DFT results

According to HSE06 hybrid DFT, rutile MoO2 (P42/mnm) (remark: without LO-TO splitting) has a highest-frequency Γ mode without LO–TO splitting of 584 1/cm. Experiment gives MoO2 (monoclinic, P21/c) a highest zone-centre phonon of 740 cm⁻¹ (film, Raman spectroscopy).

At the r2SCAN meta-GGA level, HfV4B2 (No. 65) shows a maximum ρλ over the transport axes of 15.5 ×10⁻¹⁶ Ω m² and a current spin polarization of 0.0 %.

At the PBEsol+DMFT at 600 K with a fixed double counting level, spinel CuV2S4 (double counting: fixed, kelvin: 600) shows a relative DMFT spectral weight of the magnetic ions at the poorer gap edge (taken as 0 for no gap or a gap set by a wide band) of 0.00 %.

At the r2SCAN meta-GGA level, Li4GeRuO6 (No. 5) shows an effective mass of electrons at an angle of 3° to the normal of the (100) plane of 2.1 m_e, an effective electron mass in the b direction of 4.7 m_e and an effective mass of electrons at an angle of 3° to the crystallographic c axis of 6.0 m_e.

According to r2SCAN meta-GGA, RbCuHF6 (No. 1) has an electron effective mass along a direction 2° from [1−10] of 30 m_e.

According to HSE06 hybrid DFT, MnFe2Si (Fm-3m) (-1.5% uniaxial strain along [001]) (remark: doubtful) has a lowest optical phonon frequency at Γ (imaginary shown as negative) of 149.8 1/cm.

At the B3PW91 level, GeBi4Te7 (P-3m1) (+3% shear strain between [1-100] and [0001]) shows a calculated direct band gap of 1.345 eV. Measurements on unstrained GeBi4Te7 (P-3m1) find a band gap of 0.22 eV (0 K, intrinsic conductivity against temperature).

At the vdW-DF3-opt2 level, CaCuTeF (No. 129) shows a second-order elastic constant C44 of -0.47 GPa.